MnFe3Al2 (Cmmm)
functional: r2SCAN
magnetisation μ0M: 1.57 T
spin polarisation at the Fermi level: -18 %

Se-for-Ge/Si substitution at the PtSi(110)/Si₀.₅Ge₀.₅(111) heterointerface, impurity sheet density 0.63×10¹⁴ cm⁻²
functional: r2SCAN
remark: the Fermi level reaches a band edge; an idealized interface; this method failed its lab check
Schottky barrier height change for electrons relative to the clean interface: -0.01 eV

Hf₂ZrNiIr₂Al₃ (Amm2, no. 38)
functional: r2SCAN
Zr quadrupolar coupling magnitude: 29.0 MHz
max. NQR freq. (Zr): 8.58 MHz
Ni-site Vzz: 2.81 ×10²¹ V/m²
electric field gradient asymmetry η at the nickel nucleus: 0.19
Ni quadrupolar coupling magnitude: 11.0 MHz
max. NQR freq. (Ni): 5.54 MHz

Bi12SnO20 (I23)
functional: HSE06
frequency of the lowest Γ-point optical mode (negative values denote imaginary frequencies): 39.20 1/cm

anosovite-type Ta₃N₅, free holes
functional: HSE06 + SOC
S at carrier concentration 1e+18 cm⁻³ and T = 300 K: 531 μV/K
S at carrier concentration 1e+19 cm⁻³ and T = 300 K: 335 μV/K
S at carrier concentration 1e+20 cm⁻³ and T = 300 K: 158 μV/K
S at carrier concentration 1e+21 cm⁻³ and T = 300 K: 39 μV/K

Li₈PtO₆ (R3̄, no. 148), calculated at 300 K
functional: r2SCAN
median phonon MFP for thermal transport: 27 nm
median group velocity of heat-carrying phonons: 3.7 km s⁻¹
median phonon lifetime (heat-carrying modes): 6.5 ps

MgTi2O5 (Cc)
functional: r2SCAN
remark: without LO-TO splitting
highest optical phonon frequency at Γ: 790 1/cm
measured: MgTi2O5 (alloy, Cmcm): highest zone-centre phonon = 782.5 cm⁻¹ (Raman)

ZrGeTeSe₃ (Cmc2₁, no. 36)
functional: r2SCAN+rVV10 and r2SCAN
elastic modulus c44: 22.4 GPa
elastic modulus c55: 25.6 GPa
elastic modulus c66: 12.2 GPa